First-principles data

non-crystalline 64.2ZnO-23.5Ga2O3-12.3SiO2 (mol%) by r²SCAN+rVV10 (remark: a learned potential made the glass) => phonon entropy S_ph (T = 300 K) 2.49 k_B per atom, ZPVE 69.2 meV per atom
Au4AgLa (space group F-43m) by r2SCAN => hull distance 66 meV per atom, E_coh 3.91 eV per atom, DOS at the Fermi level 0.51 per eV per atom, bare electronic specific heat coefficient γ 7.26 mJ/(mol K²), ρ 13.98 g/cm^3, energy of formation including the spin-orbit interaction -0.520 eV per atom
Zn6PdSc2 (space group C2/m) by r2SCAN => hull distance 57 meV per atom, E_coh 2.71 eV per atom, DOS at the Fermi level 0.44 per eV per atom, bare electronic specific heat coefficient γ 9.36 mJ/(mol K²), ρ 6.72 g/cm^3
ZnIn4Sn (space group P21/c) by r2SCAN => E_coh 2.33 eV per atom, DOS at the Fermi level 0.40 per eV per atom, bare electronic specific heat coefficient γ 5.64 mJ/(mol K²), ρ 6.99 g/cm^3, energy of formation including the spin-orbit interaction 0.056 eV per atom
Au4Ba3Ge4 (space group Immm) by r2SCAN => hull distance 21 meV per atom, E_coh 3.85 eV per atom, DOS at the Fermi level 0.50 per eV per atom, bare electronic specific heat coefficient γ 13.0 mJ/(mol K²), ρ 8.78 g/cm^3, energy of formation including the spin-orbit interaction -0.651 eV per atom
In3RhMg4 (space group P4/mmm) by r2SCAN => hull distance 39 meV per atom, E_coh 2.68 eV per atom, DOS at the Fermi level 0.36 per eV per atom, bare electronic specific heat coefficient γ 6.88 mJ/(mol K²), ρ 5.52 g/cm^3
orthorhombic heptachromium tricarbide (Cr7C3) by r2SCAN => hull distance 76 meV per atom, E_coh 4.65 eV per atom, DOS at the Fermi level 0.66 per eV per atom, bare electronic specific heat coefficient γ 15.7 mJ/(mol K²), ρ 7.06 g/cm^3 [measured: Cr7C3 (phase not stated): density = 6992 kg/m³; Cr7C3 (trigonal, P31c): cohesive energy = 5.35 eV per atom (atomization energy from thermochemical data at 298 K)]
Ga4Cu3Se8 (space group P-4) by r2SCAN => hull distance 8 meV per atom, E_coh 3.45 eV per atom, DOS at the Fermi level 0.46 per eV per atom, bare electronic specific heat coefficient γ 16.4 mJ/(mol K²), ρ 5.39 g/cm^3
solid FeSn by r2SCAN => ΔV/V on formation from the elements -6.70 %, formation energy 1.186 kJ/mol, E_hull (compound itself excluded from the hull) 1.18 kJ/mol
InPd12Cr3 (space group P4/mmm) by r2SCAN => hull distance 9 meV per atom, E_coh 4.12 eV per atom, DOS at the Fermi level 1.16 per eV per atom, bare electronic specific heat coefficient γ 43.5 mJ/(mol K²), ρ 10.68 g/cm^3
GaSc8Te3 (space group Pm) by r2SCAN => hull distance 0.0 meV per atom, E_coh 4.33 eV per atom, DOS at the Fermi level 0.64 per eV per atom, bare electronic specific heat coefficient γ 18.2 mJ/(mol K²), ρ 4.80 g/cm^3, energy of formation including the spin-orbit interaction -0.840 eV per atom
SnZnPt (space group Pnma) by r2SCAN => hull distance 27 meV per atom, E_coh 3.94 eV per atom, DOS at the Fermi level 0.37 per eV per atom, bare electronic specific heat coefficient γ 2.61 mJ/(mol K²), ρ 10.66 g/cm^3, energy of formation including the spin-orbit interaction -0.457 eV per atom
VZr4C3N2 (space group R-3m) by PBEsol+DMFT => electronic heat capacity coefficient 7.62 mJ/(mol K²)
Mn4GeP (space group Pnma) by r2SCAN => hull distance 4 meV per atom, E_coh 3.75 eV per atom, DOS at the Fermi level 0.30 per eV per atom, bare electronic specific heat coefficient γ 4.32 mJ/(mol K²), ρ 6.47 g/cm^3
Zn2Y7Te2 (space group Imm2) by r2SCAN => hull distance 0.0 meV per atom, E_coh 4.03 eV per atom, DOS at the Fermi level 0.68 per eV per atom, bare electronic specific heat coefficient γ 17.7 mJ/(mol K²), ρ 5.43 g/cm^3, energy of formation including the spin-orbit interaction -0.727 eV per atom
Cu3Pb3Sr3O8Cl (space group Pm) by r²SCAN+rVV10 => hull distance 24 meV per atom, E_coh 4.63 eV per atom, DOS at the Fermi level 0.06 per eV per atom, bare electronic specific heat coefficient γ 2.5 mJ/(mol K²), ρ 7.17 g/cm^3, energy of formation including the spin-orbit interaction -1.723 eV per atom
Co3Fe (space group Pnma) by r2SCAN => hull distance 134 meV per atom, E_coh 4.69 eV per atom, DOS at the Fermi level 0.92 per eV per atom, bare electronic specific heat coefficient γ 8.64 mJ/(mol K²), ρ 8.73 g/cm^3
AgIn5S8 (space group P-42m) by r²SCAN+rVV10 => vibrational entropy at 50 K 83 J/(mol K), vibrational entropy at 100 K 189 J/(mol K), vibrational entropy at 200 K 361 J/(mol K), vibrational entropy at 298 K 484 J/(mol K), vibrational entropy at 600 K 717 J/(mol K), vibrational entropy at 1000 K 892 J/(mol K)
RhMgAc2O6 (space group P21/c) by r2SCAN => hull distance 0.0 meV per atom, E_coh 5.92 eV per atom, DOS at the Fermi level 0.17 per eV per atom, bare electronic specific heat coefficient γ 4.0 mJ/(mol K²), ρ 8.82 g/cm^3, energy of formation including the spin-orbit interaction -2.791 eV per atom
GaCu3Pt4 (space group P4/mmm) by r2SCAN => hull distance 13 meV per atom, E_coh 5.00 eV per atom, DOS at the Fermi level 0.18 per eV per atom, bare electronic specific heat coefficient γ 3.44 mJ/(mol K²), ρ 15.88 g/cm^3, energy of formation including the spin-orbit interaction -0.322 eV per atom
corundum-type Nb2Mg4O9 by a learned potential, harmonic, on a structure that the potential relaxed and DFT didn't => MLIP ratio of the top to the bottom of the first phonon gap (1 if gapless) 1, MLIP zero-point energy E_ZPE 74.1 meV per atom, vibrational entropy at 298 K from a machine-learning potential 234 J/(mol K)
MoHfPtS6 (space group P3m1) by PBEsol+DMFT => electronic heat capacity coefficient 6.057 mJ/(mol K²)
Rh3Ca2 (space group Cmce) by r2SCAN => hull distance 72 meV per atom, E_coh 4.45 eV per atom, DOS at the Fermi level 0.60 per eV per atom, bare electronic specific heat coefficient γ 7.05 mJ/(mol K²), ρ 6.36 g/cm^3
Al2InNi4Y (space group C2/m) by PBEsol+DMFT => electronic heat capacity coefficient 11.728 mJ/(mol K²)
fresnoite-type V3K2O8 by r²SCAN+U => heat capacity at 50 K and constant volume 68 J/(mol K), heat capacity at 100 K and constant volume 130 J/(mol K), heat capacity at 200 K and constant volume 204 J/(mol K), heat capacity at 298 K and constant volume 244 J/(mol K), heat capacity at 600 K and constant volume 295 J/(mol K), heat capacity at 1000 K and constant volume 312 J/(mol K)
ordered Sc3As0.5P1.5 (space group P21/m) by r2SCAN => hull distance 84 meV per atom, E_coh 5.04 eV per atom, DOS at the Fermi level 0.60 per eV per atom, bare electronic specific heat coefficient γ 7.10 mJ/(mol K²), ρ 3.62 g/cm^3
Ni12Fe3Nb (space group P4/mmm) by r2SCAN => hull distance 23 meV per atom, E_coh 4.91 eV per atom, DOS at the Fermi level 0.56 per eV per atom, bare electronic specific heat coefficient γ 21.1 mJ/(mol K²), ρ 8.97 g/cm^3
CuAl2-type dichromium boride (Cr2B) by PBEsol+DMFT => electronic heat capacity coefficient 7.707 mJ/(mol K²) [measured: Cr2B (Fddd): Sommerfeld coefficient = 11.1 mJ/(mol K²) (from 2 to 10 K, from the heat capacity, on a polycrystal)]
AlP (space group P42/mnm) by PBEsol => frequency of the lowest Γ-point optical mode (negative values denote imaginary frequencies) 42.23 1/cm, average linear CTE at room temperature 2.157 ppm/K, heat capacity at constant pressure (300 K) 41.56 J/(mol K), entropy at 298.15 K 43.90 J/(mol K) [measured: AlP (F-43m): heat capacity = 42 J/(mol K) (298 K); AlP (zinc blende, F-43m): linear thermal expansion coefficient = 4.5 10⁻⁶/K; AlP (zincblende, F-43m): standard entropy = 47.3 J/(mol K) (298.15 K)]
non-crystalline Ge17Ag10Se45S28 by r²SCAN+rVV10 (remark: a learned potential made the glass) => phonon entropy S_ph (T = 300 K) 4.68 k_B per atom, ZPVE 30.9 meV per atom
Al11Mn13Cu4Te32 (space group P-4) by r²SCAN+rVV10, harmonic, at constant volume => harmonic vibrational heat capacity at 298 K calculated with r2SCAN 1416 J/(mol K)
Ho4As3S (space group I4/mmm) by r²SCAN, harmonic, at constant volume => harmonic vibrational heat capacity at 298 K calculated with r2SCAN 190.4 J/(mol K)